DFT results

Within r2SCAN+rVV10, AgYSr2Se4 (P2/m) is found to have an elastic stiffness constant C44 of 26.0 GPa, an elastic stiffness constant C55 of 29.6 GPa, an elastic stiffness constant C66 of 31.2 GPa, an elastic stiffness constant C15 of -8.8 GPa, an elastic stiffness constant C25 of 5.6 GPa and an elastic stiffness constant C35 of 2.1 GPa.

dihydrogen monoxide (C222_1) was studied in r2SCAN+rVV10, where its energy above the convex hull equals 57 meV per atom, its atomization energy per atom equals 3.52 eV per atom and its ρ_calc equals 1.17 g/cm³. In experiments on H2O (hexagonal ice, P63/mmc), the density is 0.921 g/cm³ (250 K, X-ray density). In experiments on H2O (ice, P63/mmc), the cohesive energy is 977.22 kJ/mol (270 K, enthalpy of atomisation from thermochemical data).

Al5P3S3 (Pmm2) was studied in DFT-r2SCAN (remark: signs depend on the cell's orientation), where its lattice contribution to the linear electro-optic coefficient r23 equals -0.32 pm/V, its lattice contribution to the linear electro-optic coefficient r42 equals -0.38 pm/V and its lattice contribution to the linear electro-optic coefficient r33 equals 0.09 pm/V.

Within r2SCAN+U, MoO2Te (P-1) is found to have a ρλ figure of merit along the worst transport axis of 79.9 ×10⁻¹⁶ Ω m².

Within r2SCAN+U, PtMnO4 (I4_1md) is found to have a net magnetic moment μ of 0.00 μ_B/atom.

Within DFT-r2SCAN, potassium iodide (Fm-3m) (remark: without LO-TO splitting) is found to have a highest optical phonon frequency at Γ of 101 cm⁻¹. When KI (Fm-3m) is measured, the highest zone-centre phonon is 101 cm⁻¹ (film, far-infrared transmission).

Within DFT-r2SCAN, NbZrLaN3 (P2_1/m) is found to have a shear modulus G of 117 GPa, a Young's modulus (Y) of 298 GPa, a Poisson's coefficient ν of 0.27, a ρ_calc of 7.53 g/cm³, a modulus of hydrostatic compression of 217 GPa and a universal elastic anisotropy index of 0.25.

Within DFT-r2SCAN, MnZrSb2 (P-3m1) is found to have a B0 of 69 GPa.

A Pb-on-Bi substitution in tetradymite-type Bi2Te2Se was studied in DD-RSH-CAM, where its acceptor ionization energy (0/-1) equals 0.00 eV and its (0/-1) acceptor level below the conduction band equals 0.58 eV.

Within DFT-r2SCAN, Pt9Ti2Ge (P4/mmm) is found to have a B0 of 244 GPa.

hexagonal lanthanum sesquioxide (P-3m1) (-1.5% uniaxial strain parallel to [1-100]) was studied in PET-MAD-S 1.6+D3(BJ) (machine-learned potential), where its volume per atom equals 16.1 Å3/atom. When unstrained La2O3 (Ia-3) is measured, the volume is 18.62 Å³/atom (diffraction).

Within the study of a defect (r2SCAN, against HSE06's band edges), an interstitial H atom in SnSr2Se3 (C2/c) is found to have a mid-gap defect formation energy in the most favourable chemical-potential limit of 1.42 eV.

Within DFT-r2SCAN, AlU2C (P6_3/mmc) is found to have a shear modulus G of 58 GPa and a Young's modulus (Y) of 144 GPa.

Within r2SCAN shifted to the HSE06 gap, copper(II) hexafluorozirconate (I4/mmm) is found to have a static refractive index n(0) of 1.41, an optical permittivity ε_opt of 2.00, a refractive index n (λ = 589 nm) of 1.42, an optical birefringence (λ → ∞) of 0.009, an optical birefringence at 589 nm of 0.012 and an Abbe coefficient of 73.

Within DFT-HSE06, PbFCl-type lead fluoride iodide is found to have a calculated Eg of 2.63 eV.

Within r2SCAN+U, MoZrGaO6 (P4_2nm) is found to have a distance between the nearest molybdenum and oxygen atoms of 1.92 Å, a distance between the nearest gallium and oxygen atoms of 1.96 Å and a distance between the nearest zirconium and oxygen atoms of 2.05 Å.

Within DFT-r2SCAN, Er2Na2B2TeO10 (P2_1/c) is found to have a volume per atom of 11.8 Å3/atom. In experiments on it, the volume is 11.94 Å³/atom (293 K, diffraction).

Mg on Si's site in 3C-SiC (F-43m) was studied in DFT-HSE06, where its PL FWHM (300 K, electron capture, initial charge -1) equals 0.43 eV.

Within DFT-r2SCAN, Al3Au2Sr2 (C2/m) is found to have a density of states at the Fermi level with spin-orbit coupling of 0.48 per eV per atom.

ordered K0.5Na0.5InS2 (R-3m) was studied in DFT-HSE06, where its calculated minimum direct band gap equals 3.04 eV and its calculated SOC-corrected band gap equals 2.95 eV.

Hg3GeS2Se2 (Cmmm) was studied in DFT-PBEsol, where its B0 equals 75 GPa.

Within DFT-r2SCAN, ScNaO2 (I4_1/amd) is found to have a mean phonon thermal conductivity κph at a temperature of 300 K of 8.435 W m-1 K-1, a κ_lat ⊥ c at 300 K of 9.243 W m-1 K-1, a κL along the c axis at 300 K of 6.819 W m-1 K-1 and a direction-averaged lattice contribution to the thermal conductivity at 300 K with every element isotopically pure of 8.438 W m-1 K-1.

Within DFT-r2SCAN, Pt2Pd5La5 (C2/m) is found to have a lanthanum 5d density of states at the Fermi energy per eV per lanthanum atom of 0.85, a lanthanum 4f density of states at the Fermi energy per eV per lanthanum atom of 0.075, a palladium 4d density of states at the Fermi energy per eV per palladium atom of 0.14 and a platinum 5d density of states at the Fermi energy per eV per platinum atom of 0.18.

NbLuS2O2 (C2) was studied in DFT-HSE06, where its calculated Eg equals 1.57 eV.